[PBEsol] LiZrPdIn in F-43m: lowest zone-center optical phonon frequency (negative if imaginary) = 159.1 1/cm, birefringence n∥ − n⊥ relative to the optic axis = 0.000
[LC-ωPBE] Sr4Al6O12Te in I-43m: lowest zone-center optical phonon frequency (negative if imaginary) = 64.27 1/cm
[SevenNet-0 (machine-learned potential)] CaScCu₂Pb₂ in P-3m1, +1.5% biaxial strain parallel to (0001): lowest zone-center optical phonon frequency (negative if imaginary) = 46.86 1/cm
[MACE-MPA-0 (machine-learned potential)] AgGaSe₂O₈ in C2/m: lowest zone-center optical phonon frequency (negative if imaginary) = 29.46 1/cm
[SevenNet-0 (machine-learned potential)] SrO in P4₂/mnm: lowest zone-center optical phonon frequency (negative if imaginary) = 68.40 1/cm
[PBEsol] Li2HgI4 in I-42m, at 0.5 GPa: lowest zone-center optical phonon frequency (negative if imaginary) = 34.73 1/cm, average electronic part of the relative permittivity = 4.603, static refractive index n(0) averaged over directions = 2.146
[r²SCAN+D3(BJ)] C₈H₆I₄ in P-1, 6 GPa: lowest zone-center optical phonon frequency (negative if imaginary) = 40.51 1/cm
[r2SCAN] Ba₂CdTeO₆ in R-3, +1.2% biaxial strain parallel to (0001): lowest zone-center optical phonon frequency (negative if imaginary) = 58.54 1/cm, average electronic part of the relative permittivity = 4.141, static refractive index n(0) averaged over directions = 2.035
[HSE06+D3(BJ)] Hf₃S₄Te₂ in P3m1: lowest zone-center optical phonon frequency (negative if imaginary) = 22.76 1/cm
[PBEsol] AgCu₂AsTe₄ in I-42m, -0.8% biaxial strain parallel to (001): lowest zone-center optical phonon frequency (negative if imaginary) = 37.81 1/cm
[r2SCAN] half-Heusler LuNiSb in F-43m: lowest zone-center optical phonon frequency (negative if imaginary) = 160.1 1/cm, κl,avg (300 K) = 11.10 W/(m·K), directionally averaged lattice thermal conductivity at 300 K without isotope scattering = 11.34 W/(m·K); vs measured: thermal conductivity = 5.9 W/(m K) (polycrystal, 300 K, less the electrons' part, laser flash)
[MACE-MPA-0 (machine-learned potential)] Cs₂Li₄AsSb in Pmm2: lowest zone-center optical phonon frequency (negative if imaginary) = 30.14 1/cm
[r2SCAN] FeB-type MnB in Pnma, under biaxial strain of +2% in the (100) plane, other dimensions fixed: lowest zone-center optical phonon frequency (negative if imaginary) = 236.9 1/cm
[r2SCAN] HfTaGaC in P-3m1, +1% biaxial strain parallel to (11-20): lowest zone-center optical phonon frequency (negative if imaginary) = 56.40 1/cm
[PBEsol] GdGa₃O₆ in R3: lowest zone-center optical phonon frequency (negative if imaginary) = 124.2 1/cm
[PET-OMat-S (machine-learned potential)] Fe₄Co₃Mn in Pmmm: lowest zone-center optical phonon frequency (negative if imaginary) = 155.4 1/cm
[PBEsol] AgTlGeF₆ in P312, -3% biaxial strain parallel to (0001): lowest zone-center optical phonon frequency (negative if imaginary) = -39.19 1/cm, average electronic part of the relative permittivity = 2.497, static refractive index n(0) averaged over directions = 1.580, birefringence n∥ − n⊥ relative to the optic axis = -0.014
[PBEsol] HfZr2Rh6Ga3 in Immm, at 5 GPa: lowest zone-center optical phonon frequency (negative if imaginary) = 103.2 1/cm
[PBEsol] CsKSe in P4/nmm: lowest zone-center optical phonon frequency (negative if imaginary) = 41.59 1/cm, average electronic part of the relative permittivity = 3.929, static refractive index n(0) averaged over directions = 1.982, birefringence n∥ − n⊥ relative to the optic axis = 0.055
[r2SCAN] chalcopyrite ZnGeAs₂: lowest zone-center optical phonon frequency (negative if imaginary) = 74.74 1/cm, κl,avg (300 K) = 19.72 W/(m·K), phonon thermal conductivity perpendicular to the c-axis at 300 K = 19.21 W/(m·K), c-axis component of the lattice thermal conductivity tensor at 300 K = 20.73 W/(m·K), directionally averaged lattice thermal conductivity at 300 K without isotope scattering = 20.36 W/(m·K); vs measured: thermal conductivity = 11 W/(m K) (300 K), thermal conductivity = 0.11 W/(cm K) (300 K), thermal conductivity = 11.3 W/(m K) (298 K)
[PBEsol] Ga₅PAs₄ in I-4m2: lowest zone-center optical phonon frequency (negative if imaginary) = 60.49 1/cm
[r2SCAN] Sr₄GeTeI₂ in P2/m, +3% strain along the [100] axis, no transverse cell relaxation: lowest zone-center optical phonon frequency (negative if imaginary) = 22.06 1/cm
[HSE06+D3] LaHBrI in R3m, at 1 GPa: lowest zone-center optical phonon frequency (negative if imaginary) = 84.37 1/cm
[PBEsol] Cu₃AgCl₄ in I-42m: lowest zone-center optical phonon frequency (negative if imaginary) = 17.13 1/cm
[HSE06] hcp Ni, +1.5% shear, axes [1-100] and [11-20] (remark: doubtful: the cell isn't fully relaxed): lowest zone-center optical phonon frequency (negative if imaginary) = -70.71 1/cm
[r2SCAN] In₂Ti₂O₇ in C2/m, -1% biaxial strain parallel to (001): lowest zone-center optical phonon frequency (negative if imaginary) = 101.5 1/cm
[PBEsol] Al₃BP₃As in Pmm2, +0.5% biaxial strain parallel to (001): lowest zone-center optical phonon frequency (negative if imaginary) = 87.38 1/cm, κl,avg (300 K) = 29.07 W/(m·K), directionally averaged lattice thermal conductivity at 300 K without isotope scattering = 29.17 W/(m·K)
[HISS] Zr₃InN in Pm-3m: lowest zone-center optical phonon frequency (negative if imaginary) = -72.64 1/cm
[PET-OMAD-S (machine-learned potential)] InGa₆As₅Sb₂ in Imm2, -1% biaxial strain parallel to (001): lowest zone-center optical phonon frequency (negative if imaginary) = 33.74 1/cm
[r2SCAN] AgLiZnTe₂ in P3m1, at the lattice parameters of NaLiZnTe₂: lowest zone-center optical phonon frequency (negative if imaginary) = 36.01 1/cm
[vdW-DF3-opt2] Sc₃Te₂Se in P-3m1, under uniaxial strain of -4.5% in the [0001] direction: lowest zone-center optical phonon frequency (negative if imaginary) = 103.6 1/cm
[SevenNet-0 (machine-learned potential)] Pd₄AuSn in C2/m, +1.5% strain along the [001] axis, no transverse cell relaxation: lowest zone-center optical phonon frequency (negative if imaginary) = 63.57 1/cm